Calculated properties

1. ordered W0.5Mo0.5O3 in #160, ε_biax = -1% in the (0001) plane: r²SCAN volume 14 Å3/atom
2. TiAg in #187, 3/3 superlattice: rMS-RPBEl volume 17 Å3/atom; vs experiment: TiAg (P4/mmm): volume = 17.17 Å³/atom (diffraction)
3. NaMn2CrCl8 in #10: r²SCAN+U on-site magnetic moment m_Mn 4.46 Bohr magnetons, on-site magnetic moment m_Cr 2.84 Bohr magnetons
4. Rh8Pt3 in #12: r²SCAN N(EF) including spin-orbit coupling 1.36 per eV per atom, cohesive energy including spin-orbit coupling 5.26 eV/atom
5. Na2CrF4 in P21/c, (010) surface, 4.7 Å film: SCAN+rVV10 net magnetization 0.6 μB per atom
6. Sr2Cu(AsO4)2 in C2/m, (20-1) surface, ending in Sr over O: r²SCAN γ_surf 0.6 J/m²
7. La4Rh4AgAu in C2/m: GGA-PBEsol longitudinal wave speed cL in a polycrystal 3.335 km/s, polycrystalline transverse sound velocity 1.403 km/s, ΘD (elastic) 167.2 K
8. MnZnCr4S8 in #216, neutral point defect V_S (next to 3 Cr and 1 Zn), 28-atom simulation cell: PBEsol+DMFT maximum dynamically screened moment of a d shell in the paramagnetic state 4.691 Bohr magnetons, largest instantaneous d-electron local moment 4.726 Bohr magnetons
9. CeNiZn in #189: r²SCAN reflectance at 450 nm 55 %, reflectance at 550 nm 54 %, reflectance at 633 nm 57 %, reflectance at 650 nm 58 %
10. ordered ZnSe0.75Te0.25 in #156: Stillinger-Weber (force field) elastic constant C44 24.74 GPa, νH 0.316, longitudinal wave speed cL in a polycrystal 4.704 km/s, polycrystalline transverse sound velocity 2.442 km/s, ΘD (elastic) 281.0 K
11. Na2Al2SnS6 in #12: r²SCAN Al 3p PDOS per atom integrated over occupied states 1.7, Sn 5s PDOS per atom integrated over occupied states 1.1, mean energy of the filled tin 5s states measured from the valence band edge -7.53 eV, Sn 5p PDOS per atom integrated over occupied states 2.0, S 3p PDOS per atom integrated over occupied states 4.8, mean energy of the filled sulfur 3p states measured from the valence band edge -1.98 eV
12. MgTiCuZn in #216, at a pressure of 5 GPa: WC mean density of states in a window of roughly ±0.2 eV centred on EF 0.518 states/eV per atom, mean Fermi speed 4.201 10⁵ m/s
13. HfTa8Nb2 in #12: r²SCAN (remark: metallic, and in good metals electrons carry most of the heat) bulk-to-shear modulus ratio 3.59, longitudinal speed of sound 4.10 km/s, transverse speed of sound 1.85 km/s, vm 2.08 km/s, Debye characteristic temperature 235 K, minimum lattice thermal conductivity 0.62 W/m·K
14. TlAcTeO6 in P-31c: r²SCAN shifted to the HSE06 gap long-wavelength limit of the optical refractive index n∞ 1.93, ε∞ 3.72, n at 589 nm 1.97, long-wavelength Δn 0.065, birefringence at a wavelength of 589 nm 0.071, Abbe number (νd) 31
15. Mn3FeAl11 in #1: r²SCAN maximum local magnetic moment 2.55 Bohr magnetons, magnetization 0.15 T, abs(P(EF)) 24 %
16. Nb2RhIrSn2 in #6: r²SCAN ⟨q_Bader⟩(Nb) 1.35 e, ⟨q_Bader⟩(Rh) -1.42 e, ⟨q_Bader⟩(Ir) -1.77 e, ⟨q_Bader⟩(Sn) 0.24 e